DFT results

According to r2SCAN+rVV10, ScSbSe2 (P21/m) has a volume of 29.3 Å³/atom.
According to r2SCAN meta-GGA, Pt2CuGa (I4/mmm) has a volume of 13.9 Å³/atom.
At the vdW-DF3-opt2 level, antifluorite Be2C shows a volume of 6.7 Å³/atom. Measurements on Be2C (Fm-3m) find a volume of 6.77 Å³/atom (diffraction).
At the r2SCAN meta-GGA level, Zn3O(SO4)2 (P21/m) shows a volume of 12.3 Å³/atom. When it is measured, the volume is 12.29 Å³/atom (diffraction).
According to optB88-vdW, N2SrTi (I-42d) has a volume of 15.8 Å³/atom.
According to r2SCAN meta-GGA, NpRh3Zn2 (P-3m1) has a volume of 15.4 Å³/atom.
At the DFT-LDA level, Ag7Ni (Fm-3m) shows a volume of 15.3 Å³/atom.
At the DFT (PBEsol) level, MoWIrCo (P4/mmm) (1 + 1 superlattice) shows a volume of 13.7 Å³/atom.
According to r2SCAN meta-GGA, LaB2C (R-3m) has a volume of 13.0 Å³/atom.
According to r2SCAN meta-GGA, the random-alloy phase of Ca1.5Sr0.5CuO3 (Immm) has a volume of 12.9 Å³/atom.
At the MACE-MPA-0 (machine-learned potential) level, Co4GaPt4 (I4/mmm) shows a volume of 13.6 Å³/atom.
According to PET-OMat-S (machine-learned potential), Sc2CoAl4Ge2 (I4/mmm) (-3.6% biaxial strain in the (100) plane) has a volume of 16.2 Å³/atom.
According to r2SCAN meta-GGA, La2Pd3PtSn2 (P3m1) has a volume of 22.2 Å³/atom.
At the r2SCAN meta-GGA level, Mg2CuGa6 (C2/m) shows a volume of 17.4 Å³/atom.
At the r2SCAN meta-GGA level, MgNiTb (Cmcm) shows a volume of 21.1 Å³/atom.
According to DFT-LDA, In2Ga2NSb3 (R-3m) has a volume of 21.0 Å³/atom.